{"compound": "Zr4CoNi", "space_group": "I422, #97", "method": "mBEEF", "atomic volume [Å^3/atom]": 17.9}
{"compound": "Li5PaS5", "space_group": "C2/m, #12", "method": "r2SCAN", "atomic volume [Å^3/atom]": 20.4}
{"compound": "Hg2ZnSe2Te", "space_group": "I-4m2, #119", "method": "r2SCAN", "atomic volume [Å^3/atom]": 28.9}
{"compound": "Li5Cu3O6", "space_group": "P1, #1", "method": "r2SCAN", "atomic volume [Å^3/atom]": 10.3}
{"compound": "La2YScO6", "space_group": "R3, #146", "method": "HSE06", "atomic volume [Å^3/atom]": 15.1}
{"compound": "Mn3Co", "space_group": "Pmmn, #59", "method": "PET-OMat-S (machine-learned potential)", "atomic volume [Å^3/atom]": 10.5}
{"compound": "cubic perovskite TlMnCl3", "space_group": "Pm-3m", "method": "r2SCAN+U+rVV10", "atomic volume [Å^3/atom]": 24.8}
{"compound": "Ca3SiN3F", "space_group": "C2/c, #15", "method": "r2SCAN", "atomic volume [Å^3/atom]": 13.7}
{"compound": "Au5ZnIn", "space_group": "Cmcm, #63", "method": "r2SCAN", "atomic volume [Å^3/atom]": 18.1}
{"compound": "RaMg(CO3)2", "space_group": "R-3m, #166", "method": "r2SCAN", "atomic volume [Å^3/atom]": 12.6}
{"compound": "AgCu2PS4", "space_group": "I-42m", "method": "PBE0", "atomic volume [Å^3/atom]": 18.7}
{"compound": "YCu2Ni2In", "space_group": "P-4m2, #115", "method": "PBEsol", "atomic volume [Å^3/atom]": 14.6}
{"compound": "Zr2MoS6", "space_group": "C2/m, #12", "method": "LDA", "remark": "doubtful", "atomic volume [Å^3/atom]": 18.9}
{"compound": "Fr2AgGaF6", "space_group": "Fm-3m, #225", "method": "r2SCAN", "atomic volume [Å^3/atom]": 17.6}
{"compound": "BaCaSn", "space_group": "P4/nmm, #129", "method": "r2SCAN", "atomic volume [Å^3/atom]": 39.0}
{"compound": "ordered Rb0.5Cs0.25K0.25AgTe", "space_group": "C2/m, #12", "method": "PBEsol", "atomic volume [Å^3/atom]": 33.6}
{"compound": "HgPtCl6", "space_group": "C2/m, #12", "method": "HSE06+D3", "atomic volume [Å^3/atom]": 25.6}
{"compound": "Li2GeO3", "space_group": "Cmc2_1, #36", "method": "PBE", "atomic volume [Å^3/atom]": 11.0, "experimental value": "volume 10.66 Å³/atom (diffraction)"}
{"compound": "CGe13Si2", "space_group": "P3m1, #156", "system": "+1% (0001) biaxial strain", "method": "GFN1-xTB (tight binding)", "atomic volume [Å^3/atom]": 22.9}
{"compound": "Ta2Se", "space_group": "P4/nmm, #129", "method": "rev-vdW-DF2", "atomic volume [Å^3/atom]": 19.1, "experimental value": "volume 18.67 Å³/atom (diffraction)"}
{"compound": "Zr3NbAl2C2", "space_group": "P-6m2, #187", "method": "PBEsol", "atomic volume [Å^3/atom]": 16.2}
{"compound": "YSc2C2", "space_group": "P-3m1, #164", "method": "LDA", "atomic volume [Å^3/atom]": 17.1}
{"compound": "CdZrNi2", "space_group": "P4/mmm", "method": "r2SCAN", "atomic volume [Å^3/atom]": 15.7}
{"compound": "Sn5S7", "space_group": "P-3m1, #164", "system": "-1.6% (0001) biaxial strain", "method": "r2SCAN+rVV10", "atomic volume [Å^3/atom]": 22.9}